Compound, Symmetry, measured, Method, Remark, Result
Cs2MnF5, P4/mmm, -, r2SCAN+U, -, maximum local moment m_max 3.29 Bohr magnetons; saturation magnetization 0.00 T; FM stabilisation energy against the most favourable competing order -38 meV per magnetic atom
Mn₂Al, No. 139, -, r2SCAN+rVV10, -, maximum local moment m_max 3.07 Bohr magnetons; saturation magnetization 0.00 T; unsigned degree of spin polarisation at E_F 0.00 %; FM stabilisation energy against the most favourable competing order -50 meV per magnetic atom
AgZn3V4O12, R-3, -, r2SCAN+U, the magnetic order is undecided, maximum local moment m_max 0.81 Bohr magnetons; saturation magnetization 0.18 T; FM stabilisation energy against the most favourable competing order 0.0 meV per magnetic atom
BaMn2O3, Immm, "ordered moment = 4.7 μB (for Mn, roughly, at 3 K, by neutron diffraction, on a powder)", r2SCAN, -, maximum local moment m_max 3.91 Bohr magnetons; saturation magnetization 0.00 T; FM stabilisation energy against the most favourable competing order -130 meV per magnetic atom
CaTiVCoCu, No. 63, -, r2SCAN, the magnetic order is undecided, maximum local moment m_max 1.33 Bohr magnetons; saturation magnetization 0.21 T; unsigned degree of spin polarisation at E_F 30 %; FM stabilisation energy against the most favourable competing order 3 meV per magnetic atom
RbMn₂S₄, No. 10, -, r2SCAN, -, maximum local moment m_max 3.35 Bohr magnetons; saturation magnetization 0.02 T; unsigned degree of spin polarisation at E_F 3 %; FM stabilisation energy against the most favourable competing order -32 meV per magnetic atom
Cu₂₄MnSn₃W₄S₃₂, No. 121, -, r2SCAN, -, maximum local moment m_max 3.65 Bohr magnetons; saturation magnetization 0.03 T; FM stabilisation energy against the most favourable competing order 9 meV per magnetic atom
HoTe, Pm-3m, -, r2SCAN+rVV10, 4f moments left out, maximum local moment m_max 0.38 Bohr magnetons; saturation magnetization 0.16 T; unsigned degree of spin polarisation at E_F 10 %; FM stabilisation energy against the most favourable competing order 14 meV per magnetic atom
RaBa₂Cu₂O₅, No. 63, -, r2SCAN+U, -, maximum local moment m_max 0.56 Bohr magnetons; saturation magnetization 0.00 T; FM stabilisation energy against the most favourable competing order -144 meV per magnetic atom
LiFeSe2, Cm, -, HSE06, -, maximum local moment m_max 3.77 Bohr magnetons; saturation magnetization 0.00 T; FM stabilisation energy against the most favourable competing order -261 meV per magnetic atom
CeHfF₇, No. 4, -, r2SCAN+rVV10, the magnetic order is undecided, maximum local moment m_max 0.94 Bohr magnetons; saturation magnetization 0.08 T; FM stabilisation energy against the most favourable competing order 0.0 meV per magnetic atom
ilmenite-type ZnMnO₃, -, -, r2SCAN+rVV10, the magnetic order is undecided, maximum local moment m_max 2.51 Bohr magnetons; saturation magnetization 0.73 T; FM stabilisation energy against the most favourable competing order 0.0 meV per magnetic atom